DFT results

Q: What does r2SCAN+U give for Co₂(SO₄)₃ (P1̄)?
A: The number of 3d electrons per cobalt atom in filled states is 6.7, the band center ε_3d − E_VBM of occupied Co states is -4.87 eV, the number of 3p electrons per sulfur atom in filled states is 1.2, the band center ε_3p − E_VBM of occupied S states is -6.26 eV, the number of 2p electrons per oxygen atom in filled states is 4.9 and the band center ε_2p − E_VBM of occupied O states is -3.06 eV.

Task: estimate the r2SCAN + SOC result for holes in Ca2InN (Cmcm) (remark: The undoped crystal's own electrons and holes change the coefficient by 10 μV/K or more up to 10²¹ per cm³ at 300 K, up to 10²¹ at 600 K and up to 10²¹ at 900 K, and the second set's often at heavier doping and lower temperature too. Those values hang on the overlap, and on giving electrons and holes the same relaxation time. r2SCAN can close a real gap. HSE06 gives these bands no gap).
Answer: Seebeck coefficient (1e+18 cm⁻³ doping, 600 K) 14 μV/K, Seebeck coefficient (1e+19 cm⁻³ doping, 600 K) 14 μV/K, Seebeck coefficient (1e+20 cm⁻³ doping, 600 K) 14 μV/K and Seebeck coefficient (1e+21 cm⁻³ doping, 600 K) 10 μV/K

Q: What does r2SCAN+rVV10 give for rhombohedral BN (remark: without LO-TO splitting)?
A: The highest Γ-point phonon frequency is 1372 cm-1.
In experiments on it, the highest zone-centre phonon is 1366 cm⁻¹ (rhombohedral, ABC stacking, powder, Raman spectroscopy).

Q: What does DFT-r2SCAN give for Mg₄AgGa (C2/m)?
A: The stiffness coefficient c44 is 40.1 GPa, the stiffness coefficient c55 is 27.5 GPa, the stiffness coefficient c66 is 36.6 GPa, the stiffness coefficient c15 is -15.4 GPa, the stiffness coefficient c25 is 2.3 GPa and the stiffness coefficient c35 is 12.4 GPa.